With HSE06, we obtain for the (010) surface plane of Bi2S2Se (Immm, no. 71) (8.3 Å film) a computed band gap of 1.3 eV.
With rMS-RPBEl, we obtain for RbBaSrO6Br (R3m, no. 160) (on the lattice of RbBaSrO6I) a computed band gap of 1.5 eV.
Calculations on ordered AlSb0.125As0.875 (F-43m, no. 216) with DD-r2SCANH with spin-orbit coupling yield a computed band gap of 1.8 eV.
With B3LYP, we obtain for Ba3S2Se (P-3m1, no. 164) a computed band gap of 3.4 eV.
Calculations on Sr4PSe2Br (P2/m, no. 10) with HSE06 yield a computed band gap of 1.5 eV.
With HSE06, we obtain for CaY(BO3)2 (R-3) a computed band gap of 0.0 eV.
With HSE06, we obtain for Na2AgAsO4 (Pmn21, no. 31) a computed band gap of 3.3 eV.
Calculations on Sr3MgO (Pm-3m, no. 221) with r2SCAN+rVV10 yield a computed band gap of 0.0 eV.
With HSE06, we obtain for the (111) surface plane of MgGa3 (Pm-3m, no. 221) (9.5 Å film) a computed band gap of 0.0 eV.
With r2SCAN, we obtain for Y10Si6B (P-31m, no. 162) a computed band gap of 0.0 eV.
Calculations on Sr3IrO6 (R-3) with HSE06 yield a computed band gap of 2.1 eV.
Calculations on EuCuScS3 (P21/m, no. 11) with HSE06 yield a computed band gap of 1.1 eV. When EuCuScS3 (Cmcm) is measured, the band gap is 1.63 eV (powder, diffuse reflectance).
With HSE06, we obtain for Cs(NH3)2Cl (C2/c) a computed band gap of 5.9 eV.
With r2SCAN, we obtain for ordered Ba0.5Sr0.25Ca0.25 (Pmmm, no. 47) a computed band gap of 0.0 eV.
Calculations on ordered CdTe0.75Se0.25 (Amm2, no. 38) with PBEsol yield a computed band gap of 0.5 eV.
With DD-r2SCANH, we obtain for AuS2Cl (C2221, no. 20) (+1% uniaxial strain along [100], other dimensions held) a computed band gap of 1.9 eV.